Calculations on non-crystalline SiO2-Al2O3-ZrO2 (molar ratio 59.4:14.3:26.3) with r2SCAN+rVV10 (remark: a learned potential made the glass) yield a harmonic cV at 100 K of 0.233 kJ/(kg K), a harmonic cV at 150 K of 0.365 kJ/(kg K), a harmonic cV at 200 K of 0.474 kJ/(kg K), a harmonic cV at 250 K of 0.563 kJ/(kg K), a harmonic cV at 300 K of 0.635 kJ/(kg K) and a harmonic cV at 400 K of 0.741 kJ/(kg K).
Calculations on Ga4Zr3 (Cmcm, No. 63) with r2SCAN meta-GGA yield an interband ε2 at 3 eV of 15 and an interband ε2 at 5 eV of 14.
Calculations on VFeO4-II (300 K) with r2SCAN+U yield an intragranular κ_lat along the a axis (grain size 100 nm) of 8.0 W/m·K, a b-axis κph within one 100 nm crystallite of 5.8 W/m·K and a c-axis lattice thermal conductivity of a single 100 nm grain of 6.7 W/m·K.
With DFT (PBEsol), we obtain for WSi5C6 (P3m1, No. 156) a min. optical phonon freq. at Γ (imag. as negative) of 73.66 cm-1.
Calculations on PaTl2F7 (C2/c, No. 15) with r2SCAN meta-GGA yield an effective electron mass in the c direction of 16 m₀.
With r2SCAN meta-GGA, we obtain for Sm3CoAlS7 (P63) an atomic volume of 21.3 Å^3/atom.
Calculations on Cu3Zn2Si (P63/mmc) with r2SCAN meta-GGA yield a ħω_p of 5.88 eV, a vF,rms of 8.82 ×10⁵ m/s, a product of electrical resistivity ρ and carrier mean free path λ of 13.2 ×10⁻¹⁶ Ω m², a minimum plasma energy ħω_p of 5.58 eV, a largest intraband plasma frequency of 6.43 eV and a figure of merit ρλ along the optimal transport axis of 10.5 ×10⁻¹⁶ Ω m².
With r2SCAN+rVV10, we obtain for Aea2 Si2CN4(100)/Pnma Sr3GeO(010) a work per unit area to separate the interface into two free surfaces of 1.79 J/m^2, a shortest interatomic distance across the interface of 1.62 angstrom and an interface dipole potential of 2.11 eV.
With PET-OMat-S (machine-learned potential), we obtain for Ir5V2Nb (Amm2, No. 38) a B0 of 270 GPa.
With r2SCAN+rVV10, we obtain for VC10N2H8F3 (I222, No. 23) (remark: without LO-TO splitting) a highest-frequency Γ mode without LO–TO splitting of 3181 cm-1.
With r2SCAN+U, we obtain for Co2FeF6 (P42/mnm) (at 300 K) a 3rd-order/2nd-order force ratio in percent for thermal displacements with classical statistics of 22, a percentage contribution of four-phonon processes to the scattering of heat-carrying phonons of 13 and a 100 × κC/(κP + κC) of 9.
With OFR2, we obtain for AlYLu2O6 (R-3, No. 148) an atomic volume of 12.2 Å^3/atom.
Calculations on C10H20N4O4S (P-1, No. 2) with r2SCAN+rVV10 yield a me*[100] of 6.2 m₀.
With r2SCAN meta-GGA, we obtain for In6PtRhBa2 (Immm, No. 71) a density of states at the Fermi energy of 0.34 per eV per atom.
Calculations on Ga2PtNi3Sc2 (P3m1, No. 156) with r2SCAN meta-GGA yield a volume-normalized absorption cross section of a small nanosphere in water (400–700 nm) of 19 μm²/μm³ and a volume-normalized absorption cross section of a small nanosphere in water (700–1350 nm) of 5.7 μm²/μm³.
With r2SCAN meta-GGA, we obtain for GaMgF5 (P212121, No. 19) (remark: without LO-TO splitting) a highest-frequency Γ mode without LO–TO splitting of 640 cm-1.
With r2SCAN meta-GGA, we obtain for ordered In0.75Al0.25N (Cm, No. 8) a hole polaron binding energy (Fröhlich model) of 67 meV and an electron Fröhlich polaron binding energy of 22 meV.
Calculations on Mn6ScSi6 (11-20) (P6/mmm, No. 191) with r2SCAN meta-GGA yield a surface formation energy of 1.93 J/m^2.
With r2SCAN meta-GGA, we obtain for Y6RhO12 (R-3) (at 600 K) a κ_lat (a axis) of 2.2 W/m·K, a lattice thermal conductivity along [010] of 2.2 W/m·K and a lattice part of the thermal conductivity along c of 2.6 W/m·K.
With r2SCAN+rVV10, we obtain for ZrCoRbSe3 (P21/m, No. 11) a heat of formation of -1.27 eV/atom.
Calculations on V5Mo6Al (Cmmm) with r2SCAN meta-GGA yield a ρλ along the worst axis of 16.5 ×10⁻¹⁶ Ω m² and a charge-current spin polarization Pj of 3 %.
Calculations on non-crystalline ZrO2-Al2O3-HfO2-SiO2 (molar ratio 47.5:13:20.3:19.2) with r2SCAN+rVV10 (remark: a learned potential made the glass) yield a density ρ of 5.31 g/cm^3.
With r2SCAN meta-GGA, we obtain for ZnRh2YCa (Imm2, No. 44) a CIE L* of 75, a CIELAB a* of 1, a CIELAB yellow-blue coordinate b* of 4 and a C*ab of 4.
With HSE06 hybrid DFT, we obtain for CrO3 (0 1 0) (Ama2, No. 40) (outermost layer O, subsurface O, from the bulk band edges) an E_vac − E_CBM of 6.13 eV.
With SCAN+rVV10, we obtain for NbRuO4 (1 0 0) (P-421m, No. 113) (film 9.6 angstroms in thickness) (remark: doubtful: it includes the strain energy of another functional's geometry) a surface formation energy of 1.69 J/m^2.
With HSE06 hybrid DFT, we obtain for Au3K2CsAs2 (R-3m, No. 166) a calculated energy band gap of 1.72 eV.
Calculations on MnMg3K4F12 (Im-3m, No. 229) with r2SCAN+U shifted to the HSE06 gap yield a long-wavelength refractive index of 1.43, an electronic dielectric constant of 2.04, a refractive index at 589 nm of 1.43, an Abbe value of 110, an absorption threshold for vertical transitions at α = 1 μm⁻¹ of 8.24 eV and a calculated absorption onset relative to the band gap of 2.25 eV.
With r2SCAN meta-GGA, we obtain for Sr3PtAu2 (Cmmm) an unscreened Drude ħω_p of 5.16 eV, a minimum principal-axis bare plasma energy ħω_p,min of 5.06 eV, an energy of the lowest plasmon mode of 1.57 eV, an optical transparency window width ΔE above the plasmon of 0.00 eV, a solar absorptivity of the opaque material of 44 % and a T_lum (film thickness 10 nm) of 38 %.
With r2SCAN on a learned potential's paths, we obtain for N vacancy migration in wurtzite GaN (P63mc, No. 186) (ion charge: -3, path: the easiest) a migration barrier Em of 2.71 eV.
With DFT-LDA, we obtain for orthorhombic AlKO2 (-0.8% isotropic strain within the (001) plane) an atomic volume of 13.4 Å^3/atom. As measured, unstrained AlKO2 (Pbca) has a volume of 14.35 Å³/atom (300 K, diffraction).
Calculations on electrons in Cd2ZnO3 (Imm2) with r2SCAN with spin–orbit coupling (remark: The undoped crystal's own electrons and holes change the coefficient by 10 μV/K or more up to 10¹⁸ per cm³ at 600 K and up to 10¹⁹ at 900 K, and the second set's often at heavier doping and lower temperature too. Those values hang on the gap, and on giving electrons and holes the same relaxation time. r2SCAN usually makes a gap too narrow. HSE06 gives these bands a gap of 1.25 eV) yield an absolute Seebeck coefficient S(T = 600 K) at doping level N = 1e+18 cm⁻³ of -151 uV/K, an absolute Seebeck coefficient S(T = 600 K) at doping level N = 1e+19 cm⁻³ of -119 uV/K and an absolute Seebeck coefficient S(T = 600 K) at doping level N = 1e+20 cm⁻³ of -50 uV/K.
With r2SCAN+rVV10, we obtain for ordered Sc2BiSb0.5As0.5 (P2/m, No. 10) an elastic stiffness C46 of 18.2 GPa.